TeO2 (space group P-1)
functional: DFT-HSE06
computed minimum direct band gap: 3.88 eV
computed electronic band gap E$_g$ with SOC included: 3.76 eV
computed min. direct gap (incl. SOC): 3.84 eV
experimental value: TeO2 (alpha-TeO2 (paratellurite), P41212): smallest direct gap 3.79 eV (powder, diffuse reflectance spectroscopy); TeO2 (amorphous): optical gap 3.37 eV

ordered Ga$_{0.75}$Al$_{0.25}$N (space group Cm)
functional: DFT-HSE06
computed minimum direct band gap: 3.71 eV
experimental value: Ga0.75Al0.25N (alloy, P63mc): band gap 3.95 eV (film, 106 nm, 300 K, spectroscopic ellipsometry)

Tl3Pb2US6 (space group No. 12)
functional: r2SCAN+rVV10
computed minimum direct band gap: 1.49 eV
computed electronic band gap E$_g$ with SOC included: 1.25 eV

FrRbS$_2$ (space group Imm2)
functional: DFT-HSE06
computed minimum direct band gap: 2.81 eV
computed electronic band gap E$_g$ with SOC included: 2.52 eV
computed min. direct gap (incl. SOC): 2.75 eV

Cs$_4$Sr$_3$F$_{10}$ (space group I4/mmm)
functional: DFT-HSE06
computed minimum direct band gap: 7.98 eV
computed electronic band gap E$_g$ with SOC included: 7.93 eV

Tl3La2UTe6 (space group No. 12)
functional: DFT-HSE06
computed minimum direct band gap: 1.35 eV

SrAl$_4$C$_2$N$_2$ (space group P4$_2$/m)
functional: DFT-HSE06
computed minimum direct band gap: 2.09 eV

MoO$_3$ (space group I23)
functional: DFT-HSE06
computed minimum direct band gap: 2.68 eV
density ρ: 4.30 g cm⁻³
formation energy ΔE$_{cp}$ relative to the most competing phases: 6 meV per atom
experimental value: MoO3 (Pnma): density 4.696 g/cm³ (299 K); MoO3 (orthorhombic alpha-MoO3, Pnma): smallest direct gap 3.2 eV (nanostructure, diffuse reflectance spectroscopy)

KCoScBr6 (space group C2)
functional: DFT-HSE06
computed minimum direct band gap: 3.95 eV

BaGaAlS4 (space group P4/nbm)
functional: DFT-HSE06
computed minimum direct band gap: 4.18 eV
computed electronic band gap E$_g$ with SOC included: 3.77 eV

NiF$_2$ (space group Pbcn)
functional: r2SCAN+U
computed minimum direct band gap: 4.97 eV
experimental value: NiF2 (P42/mnm): band gap 9.0 eV

Ba$_2$CrAmO$_6$ (space group Fm-3m)
functional: DFT-HSE06
computed minimum direct band gap: 2.37 eV

Na$_3$PO$_4$ (space group Pmn2$_1$)
functional: DFT-HSE06
computed minimum direct band gap: 5.80 eV
computed electronic band gap E$_g$ with SOC included: 5.78 eV

C$_8$H$_7$Br$_3$N$_2$O$_3$ (space group P-1)
functional: DFT-HSE06
computed minimum direct band gap: 4.09 eV
computed electronic band gap E$_g$ with SOC included: 4.09 eV

Tl$_3$Bi$_2$ScS$_6$ (space group C2/m)
functional: DFT-HSE06
computed minimum direct band gap: 1.83 eV
computed electronic band gap E$_g$ with SOC included: 1.04 eV
computed min. direct gap (incl. SOC): 1.47 eV

stannite Ag$_2$CdSnS$_4$
functional: DFT-HSE06
computed minimum direct band gap: 1.31 eV
computed electronic band gap E$_g$ with SOC included: 1.29 eV
computed min. direct gap (incl. SOC): 1.29 eV